First-principles data

alpha-LaC2 / r²SCAN / net magnetic moment: 0.00 μB/atom
MoRuCo2 [P4/mmm], on the lattice of TaRuCo2 / SevenNet-l3i5 (machine-learned potential) / lowest optical phonon at the zone centre (negative if imaginary): -95.91 cm⁻¹
Ge3(BO3)N3 [P63/m, #176] / r²SCAN / volume: 12.4 Å³/atom
monoclinic Cu2GeS3 / r²SCAN (remark: without LO-TO splitting) / highest zone-center phonon frequency: 398 cm-1
Pb2O(SO4) [C2/m, #12] / HSE06 / theoretical band gap: 4.17 eV
Ba2Co2O5 [Pmn21] / r2SCAN+U / formation energy: -2.03 eV/atom
Sc2Tl [P63/mmc, #194] / PBE / largest atomic moment: 0.35 μB / magnetisation: 0.13 T / size of the spin polarisation at Fermi level: 62 % / lead of parallel spins over the best other order: 5.1 meV per magnetic atom
CsCl-type PdAl / anisotropic Eliashberg theory in PBEsol / superconducting temperature by anisotropic Eliashberg theory: 0.9 K
Na2ThS3 [C2/m, #12] / the Bethe-Salpeter equation (on r2SCAN's bands) / binding energy of the lowest singlet exciton by the Bethe-Salpeter equation: 0.576 eV / height of the first bright exciton above the lowest singlet: 0.000 meV / total oscillator strength of the first bright exciton: 0.40 per nm³ / best-polarised oscillator strength of the first bright exciton: 1.2 per nm³ / height of the lowest singlet exciton above the lowest triplet: 244.0 meV
UAlSi [P-6m2, #187] / r²SCAN / density: 7.96 g/cm³ / energy above competing phases: 33 meV/atom / cohesive energy: 4.90 eV/atom / states at Fermi level: 0.43 per eV per atom
Ca6Ti5GeO18 [P21/c, #14] / r²SCAN / electronic permittivity: 5.33 / lowest optical vibration at Γ: 100 cm⁻¹ / highest vibration at Γ, with the longitudinal shift: 820 cm⁻¹ / mean frequency of the polar vibrations: 124 cm⁻¹
Pt4Si [P4/nmm], (111) surface / r²SCAN / surface energy: 1.74 J/m2
Ca2C6P [P-3m1, #164] / r2SCAN+rVV10, from the optical spectrum / plasma energy of the free electrons: 4.14 eV
NaCaNi2F7 [Imma, #74] / r2SCAN+U / volume: 12.3 Å³/atom
Li3La7(BO3)8 [P1, #1] / HSE06 / theoretical band gap: 6.46 eV
GeSi5 [P3m1] / LDA / lowest optical phonon at the zone centre (negative if imaginary): 60.18 cm⁻¹
KFeN [P4/nmm] / r2SCAN+rVV10 / density: 2.68 g/cm³ / energy above competing phases: 107 meV/atom / cohesive energy: 3.60 eV/atom / states at Fermi level: 0.34 per eV per atom
TiMoN [P3m1], on the lattice of TiMoC / r²SCAN / phonon-limited resistivity at 300 K: 21.9 μΩ cm
3R-MoSe2 [R3m, #160], freestanding sheet, 2 monolayers / PET-OMat-S+D3(BJ) (machine-learned potential) / cleavage energy: 0.55 J/m2
AlZrCSi [P4/mmm, #123] / r²SCAN / volume: 15.8 Å³/atom
KZn2ScS4 [P-3m1, #164] / r²SCAN / density: 3.34 g/cm³ / energy above competing phases: 17 meV/atom / cohesive energy: 3.95 eV/atom
Ru4Ti3Al [Im-3m, #229] / PBEsol / density of states within about 0.4 eV of the Fermi level: 0.366 states/eV per atom / energy of mixing from RuAl and RuTi in the Pm-3m structure: -48.67 meV/atom
Sn3Si5 [R3m, #160], (0001) biaxial strain, ε = -2% / LDA (remark: doubtful: the gap is so narrow that the bands may be crossed or inverted) / theoretical band gap: 0.03 eV
KRb3Ni2O4 [Amm2, #38], (001) biaxial strain, ε = -1.2% / PBE / theoretical band gap: 1.00 eV
LiMnI3 [P6322, #182] / r2SCAN+U+rVV10 / theoretical band gap: 2.69 eV
Pb2ThO4 [I4/mmm, #139] / HSE06 / theoretical band gap: 2.65 eV
trigonal Ge2Sb2Te5, uniaxial [11-20] strain of +2% / rev-vdW-DF2 / theoretical smallest direct gap: 0.212 eV; vs measured: unstrained Ge2Sb2Te5 (hexagonal, P-3m1): optical gap = 0.5 eV
TaMoN2 [P-6m2, #187] / PET-OMAD-S (machine-learned potential) / lowest optical phonon at the zone centre (negative if imaginary): 105.4 cm⁻¹
KInS2 [I-42d, #122] / r²SCAN / volume: 28.9 Å³/atom; vs measured: KInS2 (C2/c): volume = 27.91 Å³/atom (diffraction)
Zr2NbCN2 [I4mm, #107] / PET-OMAD-S (machine-learned potential) / elastic constant C44: 116.6 GPa / Poisson's ratio (Hill average): 0.253 / longitudinal speed of sound in a polycrystal: 7.672 km/s / transverse speed of sound in a polycrystal: 4.409 km/s / elastic Debye temperature: 643.5 K
Rb2KAs [Fm-3m] / r2SCAN+rVV10 / volume: 35.8 Å³/atom
HfSSe [P21/m, #11], freestanding sheet, 2 monolayers / PW91 (remark: doubtful: it includes the strain energy of another functional's geometry) / cleavage energy: -0.02 J/m2